Simulation summary

compound & space group & method & result & expt. \\
\hline
AgF6GaNi & P-31c & hybrid DFT (HSE06) & theoretical Eg (direct) 4.32 eV & - \\
CdI2-type SiS2 & P-3m1 & r²SCAN+rVV10 & theoretical Eg (direct) 2.31 eV & - \\
P2Pd3S8 & P-3m1 & hybrid DFT (HSE06) & theoretical Eg (direct) 2.79 eV; theoretical band gap including spin-orbit coupling 2.52 eV & optical gap = 2.2 eV (approximate value) \\
GeS4Si & P-4m2 & hybrid DFT (HSE06) & theoretical Eg (direct) 2.80 eV; theoretical band gap including spin-orbit coupling 2.47 eV & - \\
CsMgZn3As2P & Pmm2 & hybrid DFT (HSE06) & theoretical Eg (direct) 0.95 eV; theoretical band gap including spin-orbit coupling 0.89 eV & - \\
C16H26Cl2N2O16 & P-1 & hybrid DFT (HSE06) & theoretical Eg (direct) 3.94 eV; theoretical band gap including spin-orbit coupling 3.89 eV & - \\
CrF8Li2Tl & Cmmm & hybrid DFT (HSE06) & theoretical Eg (direct) 3.66 eV; theoretical band gap including spin-orbit coupling 3.47 eV & - \\
Na3O12Sc2V3 & Ia-3d & hybrid DFT (HSE06) & theoretical Eg (direct) 4.80 eV; theoretical band gap including spin-orbit coupling 4.80 eV & - \\
CsPPbSe4 & Pnma & hybrid DFT (HSE06) & theoretical Eg (direct) 2.42 eV; theoretical band gap including spin-orbit coupling 2.19 eV; theoretical min. direct gap (incl. SOC) 2.24 eV & band gap = 2.08 eV (orthorhombic) \\
CmSb5O12 & R-3m & DFT (r2SCAN) & theoretical Eg (direct) 3.89 eV & - \\
CdK3Np2O9 & P-3m1 & hybrid DFT (HSE06) & theoretical Eg (direct) 2.21 eV & - \\
As6RaSr & Cm & hybrid DFT (HSE06) & theoretical Eg (direct) 0.08 eV; theoretical band gap including spin-orbit coupling 0.07 eV; theoretical min. direct gap (incl. SOC) 0.07 eV & - \\
Ra3In2O5Cl2 & I4/mmm & hybrid DFT (HSE06) & theoretical Eg (direct) 3.27 eV; theoretical band gap including spin-orbit coupling 2.52 eV; theoretical min. direct gap (incl. SOC) 3.15 eV & - \\
O8SiTi3 & P21/c & hybrid DFT (HSE06) & theoretical Eg (direct) 3.33 eV; density 4.30 g cm⁻³; E_compound − E_competing phases 104 meV/atom & - \\
AuCCs5O5 & Pmm2 & hybrid DFT (HSE06) & theoretical Eg (direct) 2.31 eV; theoretical band gap including spin-orbit coupling 2.19 eV; theoretical min. direct gap (incl. SOC) 2.28 eV & - \\
AgGd3S7Si & P63 & DFT (r2SCAN) & theoretical Eg (direct) 2.24 eV & - \\
zinc-blende GeSi & F-43m & hybrid DFT (HSE06) & theoretical Eg (direct) 2.55 eV; theoretical band gap including spin-orbit coupling 1.03 eV & Si0.5Ge0.5 (alloy, amorphous): optical gap = 1.45 eV (film, hydrogenated a-Si,Ge:H, about 50 at.% Ge, glow discharge, Tauc plot) \\
K3O14V5 & P31m & r²SCAN+rVV10 & theoretical Eg (direct) 2.50 eV & - \\
C13H10BrN5O8 & P1 & hybrid DFT (HSE06) & theoretical Eg (direct) 2.81 eV; theoretical band gap including spin-orbit coupling 2.81 eV & - \\
AgF & P21/m & hybrid DFT (HSE06) & theoretical Eg (direct) 2.31 eV; theoretical band gap including spin-orbit coupling 1.19 eV; theoretical min. direct gap (incl. SOC) 2.22 eV & AgF (Fm-3m): smallest direct gap = 4.63 eV (single crystal, direct transition at zone centre), band gap = 2.8 eV \\
CrO6PtSb & P42nm & hybrid DFT (HSE06) & theoretical Eg (direct) 2.93 eV; theoretical band gap including spin-orbit coupling 2.89 eV & - \\
AsSbSe3 & P21/c & hybrid DFT (HSE06) & theoretical Eg (direct) 1.91 eV; theoretical band gap including spin-orbit coupling 1.67 eV & - \\
Br8Mn2NaRb3 & P-3m1 & hybrid DFT (HSE06) & theoretical Eg (direct) 4.72 eV & - \\
trigonal Te & P3121 & r²SCANh & theoretical Eg (direct) 1.20 eV & band gap = 0.33 eV \\